Q: What does MACE-MPA-0 (machine-learned potential) give for Cu5Ge (#12)?
A: The average volume per atom is 12.5 A^3/atom.

Q: What does r²SCAN give for Ag2TeS3 (#9)?
A: The average volume per atom is 23.7 A^3/atom.
Experimentally, it has a volume of 22.90 Å³/atom (diffraction).

Task: estimate the MACE-MPA-0 (machine-learned potential) result for CoFe3Ca2Si2P2 (#5).
Answer: average volume per atom 14.8 A^3/atom

Task: estimate the MS2 result for In3Rh2La3 (#189).
Answer: average volume per atom 25.0 A^3/atom

Task: estimate the MACE-MPA-0 (machine-learned potential) result for CuAg2Sc3 (#164).
Answer: average volume per atom 19.4 A^3/atom

Q: What does r²SCAN give for Sn2CuSb3 (#9)?
A: The average volume per atom is 31.7 A^3/atom.

Task: estimate the r²SCAN result for GaMn2Sb (#129).
Answer: average volume per atom 21.8 A^3/atom

Task: estimate the r²SCAN result for K2Li2SSe (P4mm).
Answer: average volume per atom 22.9 A^3/atom

Task: estimate the r²SCAN result for RuNiMgSi (#216).
Answer: average volume per atom 12.4 A^3/atom

Q: What does PET-OMat-S (machine-learned potential) give for Mo3WO12 (P1)?
A: The average volume per atom is 14.0 A^3/atom.

Task: estimate the GGA-PBEsol result for W2Ti (#194).
Answer: average volume per atom 16.9 A^3/atom

Task: estimate the r2SCAN+rVV10 result for K3Y2CrSe6 (C2/m).
Answer: average volume per atom 26.8 A^3/atom

Task: estimate the r²SCAN result for Zn2Cd3Se3Te2 (#160) (P = 2 GPa).
Answer: average volume per atom 22.6 A^3/atom

Q: What does SevenNet-l3i5 (machine-learned potential) give for CuAu4Ni (#123)?
A: The average volume per atom is 16.0 A^3/atom.

Task: estimate the HSE result for antiperovskite SnSr3O.
Answer: average volume per atom 27.3 A^3/atom

Q: What does r²SCAN give for WRe3Be8 (P3m1)?
A: The average volume per atom is 9.9 A^3/atom.